Simulation summary

r2SCAN shifted to the HSE06 gap predicts that Tl2CeUO6 (Fm-3m) has a direct absorption at 589 nm of 0.00 per μm and an efficiency of an ideal solar cell 0.5 μm thick by direct absorption of 4.5 %.

r²SCAN gives calcium silicon nitride (CaSiN2) (Pna2_1) an energy above hull of 21 meV/atom, a cohesive energy of 5.51 eV/atom and a density of 3.22 g/cm³.

As measured, BiOI (P4/nmm) has a volume of 24.16 Å³/atom (diffraction). rVV10 gives matlockite-type bismuth oxide iodide a volume of 25.4 Å³/atom.

r2SCAN+U gives BaYCuFeO5 (I4/mmm) a magnetic moment of 0.00 μB/atom.

r²SCAN predicts that V2Zn (P21/m) has a volume of 13.8 Å³/atom.

PBEsol gives As2Ba2OPb2 (I4/mmm) (in the unit cell of Ba2Ca2As2O) (remark: without LO-TO splitting) a highest zone-center phonon of 230 cm-1.

r2SCAN+rVV10 predicts that barium orthovanadate (01-12) [R-3m]/Ba3Nb2O8 (01-12) [R-3m], lattice match 2 has a work of separation of 1.71 J/m², a shortest distance across of 2.53 Å and an interface dipole of -0.0314 eV.

r2SCAN+rVV10 gives gallium(II) sulfide (GaS) (R3m) (temp. 600 K) a median free path (heat carriers) of 54 nm, a median speed (heat carriers) of 2.6 km/s and a median lifetime (heat carriers) of 18 ps.

strained cells' levels (r2SCAN, without spin-orbit coupling) predicts that Al4C4Si (Pnma) (temperature: 900, bands: hse06, carriers: holes, doping: 19) has a holes' deformation potential of 4.5 eV.

r²SCAN predicts that CuMnS4Sn (Imma) (temp. 600 K) has a median free path (heat carriers) of 41 nm, a median speed (heat carriers) of 2.9 km/s and a median lifetime (heat carriers) of 12 ps.

r2SCAN+rVV10 shifted to the HSE06 gap predicts that OsO3F2 (P21/c) has a refractive index at 589 nm (at 34° from a) of 1.96, a refractive index at 589 nm (at 25° from c) of 2.42 and a refractive index at 589 nm (along b) of 2.43.

r²SCAN predicts that Ca5Al2Sb (I4/mcm) has a states at the Fermi level per eV per atom of its element (Ca 3d) of 0.38, a states at the Fermi level per eV per atom of its element (Al 3p) of 0.75, a states at the Fermi level per eV per atom of its element (Sb 5s) of 0.007 and a states at the Fermi level per eV per atom of its element (Sb 5p) of 0.097.

r²SCAN predicts that LaPtSr2(001) surface (P4/nmm) (terminated by Sr over Sr and Pt) has an outer atoms move out from slab middle (Sr) of -0.11 Å.

r2SCAN+rVV10, with independent particles predicts that AsBr2Hf4N4 (R-3m) (gap: HSE06, wavelength: 248, period: 100, width: 30, height: 150) has a film's refractive index n at 248 nm of 2.90 and a film's extinction coefficient k at 248 nm of 1.54.

HSE06 predicts that C7H7N5O2S (P-1) has a theoretical band gap of 4.78 eV.

optB88-vdW gives GaGeRh2 (Fm-3m) a volume of 14.3 Å³/atom.